Computed values

## YPd5Sn2 [Immm]
DFT (r2SCAN) results
44 component of the elastic stiffness tensor in Voigt notation: 34.8 GPa
55 component of the elastic stiffness tensor in Voigt notation: 15.3 GPa
66 component of the elastic stiffness tensor in Voigt notation: 48.5 GPa

## BaCaNiGa [R3m]
r²SCAN+rVV10 results
exfoliation energy per unit area: 39.9 meV/Å^2
energy of exfoliation: 154 meV/atom
exfoliation energy E_exf referenced to a more stable stacking sequence: 40.4 meV/Å^2
monolayer density of states at the Fermi level: 0.94 per eV per atom
ΔV_vac across the monolayer: 0.16 eV

## Y3SbTe2 [P-3m1]
r²SCAN+rVV10 results
Y 4d orbital occupancy per atom: 2.2
Sb 5s orbital occupancy per atom: 1.5
barycentre of the filled part of the Sb 5s band referenced to the Fermi energy: -10.03 eV
Sb 5p orbital occupancy per atom: 3.9
barycentre of the filled part of the Sb 5p band referenced to the Fermi energy: -3.09 eV
Te 5s orbital occupancy per atom: 1.6

## YGaI [P-3m1], free carriers (electrons)
r²SCAN + SOC results
remark: The undoped crystal's own electrons and holes change the coefficient by 10 μV/K or more up to 10²⁰ per cm³ at 300 K, up to 10²¹ at 600 K and up to 10²¹ at 900 K, and the second set's often at heavier doping and lower temperature too. Those values hang on the overlap, and on giving electrons and holes the same relaxation time. r2SCAN can close a real gap. HSE06 gives these bands no gap
Seebeck coefficient at 900 K and a carrier concentration of 1e+18 cm⁻³: -75 μV K⁻¹
Seebeck coefficient at 900 K and a carrier concentration of 1e+19 cm⁻³: -75 μV K⁻¹
Seebeck coefficient at 900 K and a carrier concentration of 1e+20 cm⁻³: -76 μV K⁻¹
Seebeck coefficient at 900 K and a carrier concentration of 1e+21 cm⁻³: -63 μV K⁻¹

## Rh2ZnIn2 [P4/mbm]
DFT (r2SCAN) results
heat of formation: -0.44 eV/atom

## Pb2Nb2O3(SeO3)4 [C2/c], at the r²SCAN equilibrium geometry
r²SCANh results
calculated direct gap Eg^dir: 3.77 eV

## Co2FeSi [Fm-3m], (210) surface
DFT (r2SCAN) results
work function Φ: 4.45 eV

## Sc6AsN5 [P31m], biaxial ε∥ = +0.5%, (0001) plane
DFT (LDA) results
remark: doubtful: it relaxed to a cell whose proportions differ from the given one's by over 8%
calculated Eg: 1.61 eV

## ZrRhNiCu [Pmmm], uniaxially strained by +3% along [001]
PET-OMAD-S (machine-learned potential) results
cell volume per atom: 14.0 A^3/atom

## Zr2Pt3Ga5 [Cmc21]
DFT (r2SCAN) results
shortest Pt–Ga bond length: 2.50 Å
shortest Zr–Pt bond length: 2.73 Å
shortest Zr–Ga bond length: 2.88 Å

## GaGeTe [R-3m]
r²SCAN+rVV10 results
remark: without LO-TO splitting
highest optical phonon frequency at Γ: 297 1/cm
expt.: highest zone-centre phonon 296 cm⁻¹ (alpha, trigonal layered, 300 K, Raman scattering)

## MgNi2O3 [C2/m]
hybrid DFT (HSE06) results
maximum spin magnetic moment on a single atom: 1.708 Bohr magnetons

## Tb3CuSiSe7 [P63]
DFT (r2SCAN) results
ratio of bulk to shear moduli (K/G): 2.02
longitudinal acoustic velocity: 3.92 km s⁻¹
transverse elastic wave velocity vt: 2.14 km s⁻¹
Debye velocity: 2.39 km s⁻¹
θD: 249 K
minimum lattice thermal conductivity κ_min: 0.56 W/(m·K)

## NbNiPt2 [Pmmn]
DFT (r2SCAN) results
mean Bader effective charge QB of Nb: 1.62 e
mean Bader effective charge QB of Ni: 0.00 e
mean Bader effective charge QB of Pt: -0.81 e

## Y5MgPd6 [Immm]
DFT (r2SCAN) results
CIELAB lightness L*: 77
colour parameter a*: 8
CIE b*: 21
C* (CIELAB color): 23

## 8H-ZnS, S-site vacancy, Wyck. 2b, frac. coords. 1/3 2/3 0.47
r²SCAN with HSE06 band edges results
remark: further charges may be stable
zero-phonon line for hole capture in charge state +1: 2.04 eV
Franck–Condon relaxation energy on hole trapping by the +1 charge state: 1.12 eV
mean phonon energy of the q → q + 1 hole-capture transition with q = +1: 19 meV
lower-bound Huang-Rhys factor for capture of a hole by the defect with charge +1: 60.4
classical NMP hole-capture barrier (initial charge state +1): 0.19 eV
peak photon energy emitted if hole capture by the +1 charge state is radiative: 0.92 eV

## InSbTe3 [R3m], p-type carriers
r²SCAN + SOC results
remark: The undoped crystal's own electrons and holes change the coefficient by 10 μV/K or more up to 10¹⁹ per cm³ at 300 K, up to 10²⁰ at 600 K and up to 10²⁰ at 900 K, and the second set's often at heavier doping and lower temperature too. Those values, of which some even have their sign reversed, hang on the overlap, and on giving electrons and holes the same relaxation time. r2SCAN can close a real gap. HSE06 gives these bands a gap of 0.12 eV
peak thermoelectric power factor per relaxation time at room temperature: 8.7 ×10¹⁰ W/(m K² s)
peak thermoelectric power factor per relaxation time at 600 K: 27 ×10¹⁰ W/(m K² s)
peak thermoelectric power factor per relaxation time at 900 K: 50 ×10¹⁰ W/(m K² s)

## CoRu3 [P-6m2], single Co ↔ Ru site swap, charge: 0
DFT (r2SCAN) results
formation energy of a close antisite pair: 0.07 eV

## SrCa3V4O12 [Pm]
r²SCAN+U and HSE06 results
46 component of the elastic stiffness tensor in Voigt notation: -0.8 GPa

## NaLuS2 [R-3m]
hybrid DFT (HSE06) results
calculated Eg: 3.23 eV

## BeCa2O3 [Imm2]
MACE-MPA-0 (machine-learned potential) results
remark: doubtful
frequency of the lowest Γ-point optical mode (negative values denote imaginary frequencies): 45.09 1/cm

## Ta2W2Ru [I4/mmm]
DFT (r2SCAN) results
worst-axis resistivity scaling figure of merit ρ0 × λ: 15.3 ×10⁻¹⁶ Ω m²

## cubic Si (100)/cubic PbTiO3 (100)
r²SCAN+rVV10 results
work of separation (WoS): 2.26 J m-2
minimum interfacial distance: 1.75 Å
interface dipole (ID): 1.38 eV

## K2CaI4 [Pbam]
r²SCAN+rVV10 results
heat of formation: -1.76 eV/atom